Computed values

With r2SCAN, we obtain for NiSn2 (space group Fm-3m) a bulk modulus of 94 GPa.
With r²SCAN with HSE06 band edges, we obtain for a vacant F site in tetragonal F7 K3 Zn2 (space group I4/mmm, tetragonal) (crystallographic site 2b, atomic coordinates (0, 0, 0.5)) an emission linewidth at room temperature for hole capture by the -1 charge state of 0.86 eV.
Calculations on Ti6AuPd (space group Pm-3) with PBEsol yield a mean atomic volume of 15.8 Å³/atom.
Calculations on triclinic C10H7Br2NO3S (space group P-1, triclinic) with r²SCAN+rVV10 yield a C–H nearest-neighbor distance of 1.09 Å, a C–O nearest-neighbor distance of 1.20 Å, a C–C nearest-neighbor distance of 1.36 Å, a C–N nearest-neighbor distance of 1.42 Å, a C–S nearest-neighbor distance of 1.72 Å and a C–Br nearest-neighbor distance of 1.85 Å.
Calculations on orthorhombic C4 Si1 Ti6 (space group Cmcm, orthorhombic) with r2SCAN yield a twice the first moment of the Eliashberg function α²F(ω) in r2SCAN of 491 meV² and an ω_log of 37.9 meV.
Calculations on monoclinic Mg2 Mo1 O8 Sc2 W1 (space group C2/m, monoclinic) with HSE06 (remark: not the ground state; doubtful: a reported test of magnetic order or of stability may not show what is said of it) yield a largest atomic spin magnetic moment of 1.719 μB.
Calculations on orthorhombic Cs2 S5 Th2 (space group Cmce, orthorhombic) with r²SCAN+rVV10 yield a ΔE_hull of 0.0 meV/atom, a cohesive energy (E_coh) of 5.38 eV atom⁻¹, a mass density of 5.67 g/cm^3 and a SOC-corrected formation energy of -2.088 eV atom⁻¹.
Calculations on tetragonal Ir3 La2 Si4 Ti1 (space group P-4m2, tetragonal) with r2SCAN yield a CIE L* of 74, a color coordinate a* of 2, a CIE b* of 2 and a CIELAB chroma C* of 3.
With r2SCAN, we obtain for monoclinic N6 Si2 Sr5 (space group C2/c, monoclinic) a vibrational Helmholtz free energy at 50 K of 64 meV/atom, a vibrational Helmholtz free energy at 100 K of 62 meV/atom, a vibrational Helmholtz free energy at 200 K of 50 meV/atom, a vibrational Helmholtz free energy at 298 K of 30 meV/atom, a vibrational Helmholtz free energy at 600 K of -67 meV/atom and a vibrational Helmholtz free energy at 1000 K of -250 meV/atom.
Calculations on conduction-band electrons in triclinic Ge4 S1 Se3 (space group P-1, triclinic) with HSE06 + SOC yield a thermoelectric power at 900 K and a carrier density of 1e+18 cm⁻³ of -688 uV/K, a thermoelectric power at 900 K and a carrier density of 1e+19 cm⁻³ of -491 uV/K, a thermoelectric power at 900 K and a carrier density of 1e+20 cm⁻³ of -294 uV/K and a thermoelectric power at 900 K and a carrier density of 1e+21 cm⁻³ of -112 uV/K.
Calculations on tetragonal Be1 S2 Zn1 (space group I-42d, tetragonal) with r2SCAN yield a maximum longitudinal piezoelectric coefficient e33* of 0.01 C/m2, a longitudinal piezoelectric d constant maximised over direction of 0.1 pC/N, a highest shear-mode piezoelectric charge coefficient of 0.5 pC/N, a hydrostatic d coefficient magnitude of 0.0 pC/N, a highest longitudinal piezoelectric coefficient g of 1.6 mV m/N and a maximum thickness-mode electromechanical coupling coefficient k_t² of 0.0 %.
With HSE06, we obtain for a neutral vacant Si site (site 2 of 12) in monoclinic Ge1 Si3 (space group Pm, monoclinic) (32-atom supercell) a calculated largest energy gap near the Fermi level of 1.005 eV and a calculated E_LUMO − E_HOMO of 1.005 eV.
Calculations on orthorhombic Br2 Cl2 Li2 Mn1 (space group Cmmm, orthorhombic) ((1+1) SL) with PBEsol+SOC yield a largest atomic spin magnetic moment of 4.410 μB and a largest magnitude of the atomic orbital moment μL of 0.001 μB.
Calculations on F on Se's site in Sc2Se3 (space group Fddd) (site 32h at 0.12 0.37 0.21, in the growth that favours it most) with r²SCAN with HSE06 band edges (remark: further charges may be stable) yield a defect formation energy E^f for a mid-gap Fermi level of 0.50 eV.
With r2SCAN, we obtain for Sr2Ag2TeSeF2 (space group P4mm) (remark: signs depend on the cell's orientation) a piezoelectric coefficient e15 of -0.02 C/m2, a piezoelectric coefficient e31 of -0.03 C/m2 and a piezoelectric coefficient e33 of 0.03 C/m2.
Calculations on tetragonal Cu4 Ir1 Rh1 (space group P4/mmm, tetragonal) with PET-OMAD-S (machine-learned potential) yield an elastic constant C44 of 114.1 GPa, a Voigt-Reuss-Hill Poisson ratio ν_VRH of 0.315, an aggregate compressional wave velocity VP of 5.031 km s⁻¹, an aggregate shear-wave velocity VS of 2.617 km s⁻¹ and a Debye temperature ΘD from the average sound velocity of 378.2 K.
Experimentally, Ba1 O3 Te1 (P21/m) has a highest zone-centre phonon of 750 cm⁻¹ (infrared absorption). With r2SCAN, we obtain for monoclinic Ba1 O3 Te1 (space group P2_1/m, monoclinic) (remark: without LO-TO splitting) a top zone-centre optical mode of 748 cm^-1.
With r²SCAN+rVV10, we obtain for tetragonal Br7 Cs2 K1 Sn2 (space group I4/mmm, tetragonal) an electric field gradient Vzz at Cs of -3.01 ×10²¹ V/m², an EFG asymmetry (Cs) of 0.00, a Cs NQCC (absolute value) of 0.250 MHz, a highest-frequency Cs NQR line of 0.053 MHz, an electric field gradient Vzz at K of 0.195 ×10²¹ V/m² and an EFG asymmetry (K) of 0.00.
Calculations on Sr3FeMoO7 (space group I4mm) with r²SCAN+U shifted to the HSE06 gap yield a refractive index for 589 nm light polarised normal to the c axis of 2.37 and a real part of the refractive index for E ∥ c at 589 nm of 2.46.
Calculations on trigonal Ga5 In3 S3 Se5 (space group P3m1, trigonal) (1 GPa) with HSE06+D3 yield a lattice parameter a of 3.774 Å, a unit cell dimension c of 32.02 Å, a mass density of 4.979 g/cm^3, an average nearest-neighbour interatomic distance of 2.469 Å, a shortest S nearest-neighbour distance of 2.383 Å and a distance from sulfur to the furthest atom in its first coordination sphere of 2.489 Å.
Calculations on orthorhombic Nb1 Ta1 (space group Cmmm, orthorhombic) with r2SCAN yield a mean atomic volume of 18.0 Å³/atom.
With PET-OMat-S (machine-learned potential), we obtain for hexagonal Fe1 Ga2 Si1 (space group P6_3/mmc, hexagonal) (at the lattice parameters of FeAl2Si) a lowest Γ-point phonon frequency excluding acoustic modes (imaginary reported as negative) of 93.11 cm^-1.
With r2SCAN, we obtain for monoclinic Rh5 Zn1 (space group C2/m, monoclinic) an occupation n_4d per Rh atom of 8.2, a barycentre of the filled part of the Rh 4d band referenced to the Fermi energy of -2.87 eV, an occupation n_3d per Zn atom of 10 and a barycentre of the filled part of the Zn 3d band referenced to the Fermi energy of -7.14 eV.
With HSE06, we obtain for rhombohedral Br6 Mn1 Pt1 (space group R-3, rhombohedral) a magnetic moment per atom of 0.00 μ_B/atom.